DFT results

Crystal, Space group, Case, Functional, Volume [Å3/atom], expt.
VReGe2As2, P21/m, -, DFT-r2SCAN, 16.1, -
bct tin, I4/mmm, -, DFT-PBEsol, 26.3, volume = 29.51 Å³/atom (diffraction)
WOs, Pnma, -, DFT-PBE, 15.3, -
Ba2CrRuO6, P63mc, -, r²SCAN+U, 13.4, -
Na2O, Fm-3m, -1% uniaxial strain along [001], LAK, 13.7, unstrained Na2O (Fm-3m): volume = 14.25 Å³/atom (diffraction)
ScAg2, I4/mmm, -, DFT (LDA), 17.3, -
ordered Li2Se0.5S0.5, P4/mmm, -, DFT-r2SCAN, 16.8, -
L12 Ni3Ge, Pm-3m, +0.8% uniaxial strain along [111], DFT-PBEsol, 11.0, -
Pd3S, Cmcm, -, r²SCAN+rVV10, 15.5, -
LaAuOTe, P4/nmm, -, DFT-r2SCAN, 22.1, -
CaPt, Cmcm, -, DFT-r2SCAN, 22.8, -
aluminum metaborate, P-31m, -, r²SCAN+rVV10, 7.5, -
LiZrPtGa, F-43m, -, DFT-r2SCAN, 15.7, -
BAlN2, P-4m2, -, DFT-PBE, 8.2, -
Ca2TeS, P4/mmm, -, SCAN, 28.0, -
Pb2GeTeSe2, P3m1, -, r²SCAN+rVV10, 28.4, -
ordered GaSb0.75As0.25, P-43m, -, DFT-PBEsol, 27.1, -
PbSi5N8, R-3m, -0.75% biaxial strain in the (0001) plane, GFN1-xTB (tight binding), 9.6, -
Rb2AuICl6, Cmmm, -, r²SCAN+rVV10, 33.7, -
ScNHI, Cmcm, -, r²SCAN+rVV10, 19.8, -
rocksalt indium monotelluride, -, -, DFT-PBEsol, 29.2, volume = 29.22 Å³/atom (diffraction)
KCN, I4mm, -, PBE0, 22.9, -
ordered PBr3.5Cl5.5, P1, -, r²SCAN+D4, 32.1, -
cristobalite-like boron phosphate, -, -, DFT-PBE, 11.0, volume = 10.38 Å³/atom (diffraction)